{"compound": "hexagonal potassium niobium sulfide KNb2S4", "space_group": "No. 187", "method": "r2SCAN", "volume [Å³/atom]": 22.7}
{"compound": "LaPtGe3", "space_group": "I4mm", "method": "r2SCAN", "volume [Å³/atom]": 20.3}
{"compound": "low quartz (silica)", "observed": "volume = 12.56 Å³/atom (diffraction)", "method": "PET-OMAD-S (machine-learned potential)", "volume [Å³/atom]": 12.9}
{"compound": "tetragonal CuInGeSe4", "space_group": "No. 82", "system": "+2% biaxial strain in the (001) plane", "method": "PBEsol", "volume [Å³/atom]": 25.2}
{"compound": "tetragonal ordered BeTe0.5S0.5", "space_group": "No. 115", "method": "PBEsol", "volume [Å³/atom]": 17.9}
{"compound": "Nb2CAs MAX phase", "space_group": "P63/mmc", "method": "r2SCAN", "volume [Å³/atom]": 14.4}
{"compound": "cubic aluminum phosphide", "system": "-1.2% biaxial strain in the (001) plane", "method": "r2SCAN", "volume [Å³/atom]": 20.2}
{"compound": "cubic AgCuAl intermetallic", "space_group": "No. 216", "method": "revPBE", "volume [Å³/atom]": 17.9}
{"compound": "hexagonal lithium platinum niobium oxide Li2PtNbO2", "space_group": "No. 187", "method": "PBEsol", "volume [Å³/atom]": 10.9}
{"compound": "rhombohedral platinum cobalt oxide PtCoO2", "space_group": "No. 166", "method": "PET-OMat-S (machine-learned potential)", "volume [Å³/atom]": 10.5}
{"compound": "cubic RhCuBe2 intermetallic", "space_group": "No. 225", "method": "PBEsol", "volume [Å³/atom]": 9.9}
{"compound": "tetragonal potassium ruthenium phosphide KRu2P2", "space_group": "No. 139", "method": "r²SCAN+rVV10", "volume [Å³/atom]": 19.7}